How well do first-principles methods describe C-type Sc2O3?

Poisson's ratio. Measurements give 0.288 (polycrystal, 99.8% dense, ultrasonic pulse-echo). Calculations give 0.293 with r²SCANh, 0.298 with vdW-DF3-opt2, 0.303 with LDA, 0.298 with PBE+D3, 0.291 with PBE0, 0.299 with PBEsol, 0.286 with B3LYP, 0.297 with optB88-vdW, 0.29 with r2SCAN, 0.29 with HSE06, 0.297 with rev-vdW-DF2, 0.289 with revPBE, 0.293 with PBE and 0.288 with RPBE.

Thermal expansion at 300 K. In the lab it is 9.4 10⁻⁶/K, 7.7 10⁻⁶/K (293 to 2073 K), 6.7 10⁻⁶/K (295 K) and 6.4 10⁻⁶/K (300 K). Calculations give 7 10⁻⁶/K with r2SCAN.

Heat capacity at 300 K. Experiment gives 93.94 J/(mol K) (heat capacity) and 22.52 cal/(mol K) (heat capacity, 298 K). Calculations give 95.5 J/(K mol Sc2O3) with r2SCAN.